First-principles data

According to r²SCAN, La2CoAgGa [P21/m] has an atomic volume of 24.5 A^3/atom.
At the vdW-DF-cx level, CoRhIn4 [Pmmm] (1 + 1 superlattice) shows an atomic volume of 20.3 A^3/atom.
At the r²SCAN level, Au₄Cd₁₀As [R3m] shows an atomic volume of 21.1 A^3/atom.
At the DFT-LDA level, Zr2Sn3Se10 [C2/m] (+1.6% uniaxial strain along [010]) shows an atomic volume of 24.8 A^3/atom.
According to r²SCAN, Cu₂AuAlS₄ [I-42m] has an atomic volume of 19.0 A^3/atom.
According to PET-OMat-S+D3(BJ) (machine-learned potential), MgAl₂SnO₆ [P-3m1] (at 4.5 GPa) has an atomic volume of 10.8 A^3/atom.
According to r²SCAN, HfZrN₂ [P6₃/mmc] has an atomic volume of 11.9 A^3/atom.
According to r²SCAN, ThNi₂Ir₃ [P6/mmm] has an atomic volume of 16.0 A^3/atom.
At the r2SCAN0 level, Cs₂₄Pr₇ScO₂₄ [Cm] shows an atomic volume of 27.9 A^3/atom.
According to GGA-PBEsol, Ta2Nb2VN5 [P-6m2] (-3% biaxial strain in the (0001) plane) has an atomic volume of 9.8 A^3/atom.
At the r²SCAN level, SrCoSc₂S₆ [C2/m] shows an atomic volume of 21.4 A^3/atom.
According to SevenNet-0 (machine-learned potential), MgY2ScP [P4/mmm] has an atomic volume of 28.1 A^3/atom.
At the r²SCAN level, BaSr₂ZrAl₂O₉ [P-3m1] (+1% (0001) biaxial strain) shows an atomic volume of 12.5 A^3/atom.
According to OFR2, Sc₆SnSi₂Te₃ [C2/m] has an atomic volume of 23.4 A^3/atom.
At the r²SCAN level, MgPd₆In₈ [R-3] shows an atomic volume of 19.8 A^3/atom.
According to r²SCAN, SrAg₄ [I4/mmm] has an atomic volume of 23.1 A^3/atom.
At the r²SCAN level, Mn₂RuZnN [P4/mmm] shows an atomic volume of 12.3 A^3/atom.
According to r2SCAN+U, Li₂₃CuMn₄Cl₃₂ [C2/m] has an atomic volume of 18.2 A^3/atom.
At the r²SCAN level, CaTiPt₂Ga₂ [P-3m1] shows an atomic volume of 18.5 A^3/atom.
As measured, C2H3N (P21/c) at ambient pressure has a volume of 9.72 Å³/atom (293 K, diffraction). At the r2SCAN+D4 level, C₂H₃N (methyl cyanide) [P2₁/c] (at 1.5 GPa) shows an atomic volume of 8.9 A^3/atom.
According to r²SCAN, Cd₄HgO₅ [C2/m] has an atomic volume of 13.4 A^3/atom.
At the r²SCAN level, Ca₂Co₃PdGe₂P₂ [C2] shows an atomic volume of 15.8 A^3/atom.
At the N12 level, LaAl2SiSn [P3m1] shows an atomic volume of 23.1 A^3/atom.
According to r²SCAN, BaTiSe3 [P4mm] has an atomic volume of 26.2 A^3/atom.